DFT results

formula; symmetry; case; functional; remark; result; lab value
tetragonal O2 Ta1; I4₁/a, No. 88; at 600 K; r²SCAN; -; "lattice thermal conductivity 3.3 W/(m K); isotopically pure lattice thermal conductivity 3.3 W/(m K); lattice thermal conductivity in 100 nm grains 2.9 W/(m K); lattice thermal diffusivity 1.0 mm²/s; isochoric heat capacity 3.28 MJ/(m³ K); heat capacity weighted anharmonic linewidth percent of frequency 5.4"; -
triclinic Cu1 Mn1 O3; P1̄, No. 2; at 600 K; r2SCAN+U; -; "lattice thermal conductivity (a) 7.4 W/(m K); lattice thermal conductivity (b) 7.2 W/(m K); lattice thermal conductivity (c) 6.7 W/(m K)"; -
α-SnS; Pnma, No. 62; at 600 K; r2SCAN+rVV10; -; "lattice thermal conductivity 1.2 W/(m K); isotopically pure lattice thermal conductivity 1.2 W/(m K); lattice thermal conductivity in 100 nm grains 1.0 W/(m K); lattice thermal diffusivity 0.73 mm²/s; isochoric heat capacity 1.66 MJ/(m³ K); heat capacity weighted anharmonic linewidth percent of frequency 5.1"; -
monoclinic La3 N1 O1 S2; C2/m, No. 12; at 600 K; r²SCAN; -; "lattice thermal conductivity (a) 2.3 W/(m K); lattice thermal conductivity (b) 3.4 W/(m K); lattice thermal conductivity (c) 1.6 W/(m K)"; -
ScSe2; C2/m; at 300 K; r²SCAN; -; "lattice thermal conductivity 4.8 W/(m K); isotopically pure lattice thermal conductivity 4.9 W/(m K); lattice thermal conductivity in 100 nm grains 3.2 W/(m K); lattice thermal diffusivity 2.9 mm²/s; isochoric heat capacity 1.69 MJ/(m³ K); heat capacity weighted anharmonic linewidth percent of frequency 1.9"; -
monoclinic ordered SnTe₀.₅Se₁.₅; Pm, No. 6; at 300 K; r2SCAN+rVV10; -; "lattice thermal conductivity 4.2 W/(m K); isotopically pure lattice thermal conductivity 4.2 W/(m K); lattice thermal conductivity in 100 nm grains 2.9 W/(m K); lattice thermal diffusivity 2.9 mm²/s; isochoric heat capacity 1.43 MJ/(m³ K); heat capacity weighted anharmonic linewidth percent of frequency 2.0"; -
wurtzite BAs; P6₃mc, No. 186; at 300 K; r²SCAN; -; "lattice thermal conductivity (a) 1200 W/(m K); lattice thermal conductivity (b) 1200 W/(m K); lattice thermal conductivity (c) 890 W/(m K)"; "BAs (F-43m): thermal conductivity = 2400 W/(m K) (295 K, nanosecond TDTR with no transducer); BAs (zincblende, F-43m): thermal conductivity = 1300 W/(m K) (single crystal, 298 K)"
monoclinic Mg1 O7 P2 Sr1; P2₁/c, No. 14; at 600 K; r²SCAN; -; "lattice thermal conductivity (a) 1.5 W/(m K); lattice thermal conductivity (b) 1.6 W/(m K); lattice thermal conductivity (c) 1.4 W/(m K)"; -
Ca4Sb2Te; I-42d; at 600 K; r2SCAN+rVV10; -; "lattice thermal conductivity 0.97 W/(m K); isotopically pure lattice thermal conductivity 0.97 W/(m K); lattice thermal conductivity in 100 nm grains 0.84 W/(m K); lattice thermal diffusivity 0.70 mm²/s; isochoric heat capacity 1.37 MJ/(m³ K); heat capacity weighted anharmonic linewidth percent of frequency 4.3"; -
cubic Ge1 Li1 Pd1 Sc1; F4̄3m, No. 216; at 300 K; r²SCAN; -; "lattice thermal conductivity 7.0 W/(m K); isotopically pure lattice thermal conductivity 7.3 W/(m K); lattice thermal conductivity in 100 nm grains 4.9 W/(m K); lattice thermal diffusivity 2.9 mm²/s; isochoric heat capacity 2.44 MJ/(m³ K); heat capacity weighted anharmonic linewidth percent of frequency 1.0"; -
tetragonal Ge1 Ni1 O4 Zn1; P4₁22, No. 91; at 300 K; r2SCAN+U; -; "lattice thermal conductivity (a) 21 W/(m K); lattice thermal conductivity (b) 21 W/(m K); lattice thermal conductivity (c) 22 W/(m K)"; -
double perovskite Sr₂HoNbO₆; -; at 300 K; r²SCAN; -; "lattice thermal conductivity 2.8 W/(m K); isotopically pure lattice thermal conductivity 2.8 W/(m K); lattice thermal conductivity in 100 nm grains 2.2 W/(m K); lattice thermal diffusivity 1.2 mm²/s; isochoric heat capacity 2.43 MJ/(m³ K); heat capacity weighted anharmonic linewidth percent of frequency 3.4"; -
monoclinic ordered Cd₀.₅Zn₀.₅Te₀.₂₅Se₀.₇₅; C2, No. 5; at 300 K; r2SCAN+rVV10; -; "lattice thermal conductivity (a) 4.7 W/(m K); lattice thermal conductivity (b) 4.8 W/(m K); lattice thermal conductivity (c) 4.8 W/(m K)"; -
tetragonal F1 Gd4 Na5 O16 Si4; I4̄, No. 82; at 300 K; r²SCAN; -; "lattice thermal conductivity 1.4 W/(m K); isotopically pure lattice thermal conductivity 1.4 W/(m K); lattice thermal conductivity in 100 nm grains 1.2 W/(m K); lattice thermal diffusivity 0.54 mm²/s; isochoric heat capacity 2.50 MJ/(m³ K); heat capacity weighted anharmonic linewidth percent of frequency 4.2"; -
monoclinic Bi1 Sb3 Te6; Cm, No. 8; at 300 K; r2SCAN+rVV10; -; "lattice thermal conductivity (a) 0.54 W/(m K); lattice thermal conductivity (b) 1.6 W/(m K); lattice thermal conductivity (c) 1.6 W/(m K)"; Bi0.5Sb1.5Te3 (alloy, R-3m): thermal conductivity = 0.7 W/(m K) (single crystal, in the basal plane, 298 K, lattice part, p-type), thermal conductivity = 0.9 W/(m K) (along c, 298 K)
Sr4TeS3; R-3m; at 600 K; r2SCAN+rVV10; -; "lattice thermal conductivity 2.4 W/(m K); isotopically pure lattice thermal conductivity 2.4 W/(m K); lattice thermal conductivity in 100 nm grains 1.8 W/(m K); lattice thermal diffusivity 1.7 mm²/s; isochoric heat capacity 1.39 MJ/(m³ K); heat capacity weighted anharmonic linewidth percent of frequency 3.0"; -
monoclinic ordered MgTe₀.₅Se₀.₅; Cm, No. 8; at 300 K; r2SCAN+rVV10; -; "lattice thermal conductivity 9.4 W/(m K); isotopically pure lattice thermal conductivity 9.8 W/(m K); lattice thermal conductivity in 100 nm grains 4.8 W/(m K); lattice thermal diffusivity 7.2 mm²/s; isochoric heat capacity 1.31 MJ/(m³ K); heat capacity weighted anharmonic linewidth percent of frequency 0.75"; -
rhombohedral Bi1 Ni1 O3; R3, No. 146; at 300 K; r2SCAN+U; -; "lattice thermal conductivity (a) 5.5 W/(m K); lattice thermal conductivity (b) 5.5 W/(m K); lattice thermal conductivity (c) 4.9 W/(m K)"; -
orthorhombic Ba1 Nb8 O14; Pbam, No. 55; at 600 K; r²SCAN; -; "lattice thermal conductivity 3.3 W/(m K); isotopically pure lattice thermal conductivity 3.3 W/(m K); lattice thermal conductivity in 100 nm grains 2.5 W/(m K); lattice thermal diffusivity 1.1 mm²/s; isochoric heat capacity 3.10 MJ/(m³ K); heat capacity weighted anharmonic linewidth percent of frequency 3.0"; -
defect chalcopyrite CdAl₂Te₄; -; at 300 K; r2SCAN+rVV10; -; "lattice thermal conductivity 3.6 W/(m K); isotopically pure lattice thermal conductivity 3.7 W/(m K); lattice thermal conductivity in 100 nm grains 2.0 W/(m K); lattice thermal diffusivity 3.0 mm²/s; isochoric heat capacity 1.21 MJ/(m³ K); heat capacity weighted anharmonic linewidth percent of frequency 0.88"; -
orthorhombic As4 Ge1 Zn2; Pnma, No. 62; at 600 K; r²SCAN; -; "lattice thermal conductivity 2.4 W/(m K); isotopically pure lattice thermal conductivity 2.4 W/(m K); lattice thermal conductivity in 100 nm grains 1.6 W/(m K); lattice thermal diffusivity 1.3 mm²/s; isochoric heat capacity 1.88 MJ/(m³ K); heat capacity weighted anharmonic linewidth percent of frequency 3.4"; -
monoclinic Ge1 Sc4 Te4; C2/m, No. 12; at 600 K; r2SCAN+rVV10; -; "lattice thermal conductivity (a) 2.2 W/(m K); lattice thermal conductivity (b) 3.4 W/(m K); lattice thermal conductivity (c) 2.2 W/(m K)"; -
stannite-type Cu₂MnSnSe₄; -; at 300 K; r²SCAN; -; "lattice thermal conductivity 4.8 W/(m K); isotopically pure lattice thermal conductivity 4.8 W/(m K); lattice thermal conductivity in 100 nm grains 2.2 W/(m K); lattice thermal diffusivity 2.9 mm²/s; isochoric heat capacity 1.67 MJ/(m³ K); heat capacity weighted anharmonic linewidth percent of frequency 3.2"; -
chalcopyrite CuGaS₂; I4̄2d, No. 122; at 600 K; r²SCAN; -; "lattice thermal conductivity (a) 4.6 W/(m K); lattice thermal conductivity (b) 4.6 W/(m K); lattice thermal conductivity (c) 5.2 W/(m K)"; -
rhombohedral Cr3 Mg2 Mn1 S8; R3̄m, No. 166; at 600 K; r²SCAN; "metallic, and in good metals electrons carry most of the heat; the lattice part leaves out scattering by electrons, so may be too high"; "lattice thermal conductivity (a) 4.7 W/(m K); lattice thermal conductivity (b) 4.7 W/(m K); lattice thermal conductivity (c) 3.4 W/(m K)"; -
Na2SiO3; Cmc21; at 600 K; r²SCAN; -; "lattice thermal conductivity (a) 2.5 W/(m K); lattice thermal conductivity (b) 2.6 W/(m K); lattice thermal conductivity (c) 4.0 W/(m K)"; -
rhombohedral Mg2 O6 Sn1 Ti1; R3, No. 146; at 600 K; r²SCAN; -; "lattice thermal conductivity 4.9 W/(m K); isotopically pure lattice thermal conductivity 4.9 W/(m K); lattice thermal conductivity in 100 nm grains 3.7 W/(m K); lattice thermal diffusivity 1.4 mm²/s; isochoric heat capacity 3.59 MJ/(m³ K); heat capacity weighted anharmonic linewidth percent of frequency 3.5"; -
orthorhombic Al1 Lu3 O6; Cmc2₁, No. 36; at 300 K; r²SCAN; -; "lattice thermal conductivity 5.3 W/(m K); isotopically pure lattice thermal conductivity 5.3 W/(m K); lattice thermal conductivity in 100 nm grains 3.4 W/(m K); lattice thermal diffusivity 2.1 mm²/s; isochoric heat capacity 2.57 MJ/(m³ K); heat capacity weighted anharmonic linewidth percent of frequency 1.9"; -